DFT results

Formula; Symmetry; Case; Method; Sommerfeld parameter γ [mJ/(mol K²)]; experiment
TiIrCoIn; #216; in the unit cell of ScIrCoIn; PBEsol+DMFT; 33.008; -
CoNi; -; (001) slab, approximately 8 Å in thickness, {10-11}-oriented in the parent hexagonal frame, iridium in place of the outermost cobalt; PBEsol+DMFT; 27.04; -
Fe4CoGa5; #123; -2% (001) biaxial strain; PBEsol+DMFT; 54.87; -
RbMoBr6; #166; -; PBEsol+DMFT; 54.312; -
Ni3InSn2; #191; -; PBEsol+DMFT; 5.100; -
Cd2SnCuSe4; #44; -; PBEsol+DMFT; 7.784; -
ScZrRhCu; #216; -; PBEsol+DMFT; 6.832; -
TiAuCu2; #225; -; PBEsol+DMFT; 5.864; -
Fe3GaSn2; #191; -; PBEsol+DMFT; 177.06; -
Y4Ru3In; #123; -; PBEsol+DMFT; 11.232; -
Rh2ZnIn; #123; -; PBEsol+DMFT; 3.660; -
La2NiPd3As4; C222; -; PBEsol+DMFT; 8.98; -
IrCo; #62; (010) slab, d_slab = 8.4 Å; PBEsol+DMFT; 19.104; -
A15 V3Ge; Pm-3n; -; PBEsol+DMFT; 23.964; Sommerfeld coefficient 32.32 mJ/(mol K²) (by relaxation calorimetry, on a polycrystal)
TaAu2Pd; #59; in the unit cell of TaPt2Pd; PBEsol+DMFT; 5.896; -
NbGeAs; #129; (100) slab, d_slab = 10.7 Å; PBEsol+DMFT; 4.584; -
Ba2PdAgC; #123; -; PBEsol+DMFT; 6.475; -
Ta2NbC3; P-3m1; (10-10) surface, 8.2 Å film; PBEsol+DMFT; 3.930; -
Co2Ni2GeSi; #99; in the unit cell of Pt2Ni2GeSi; PBEsol+DMFT; 39.006; -
NiIrCu12; #2; -; PBEsol+DMFT; 20.02; -
YRhPO; #129; -; PBEsol+DMFT; 6.908; -
BaFePtP2; #22; -; PBEsol+DMFT; 28.360; -
hexagonal GdPdAl; -; (10-10) slab, d_slab = 18.5 Å; PBEsol+DMFT; 5.136; -
TiW2S2Se4; #156; -; PBEsol+DMFT; 3.762; -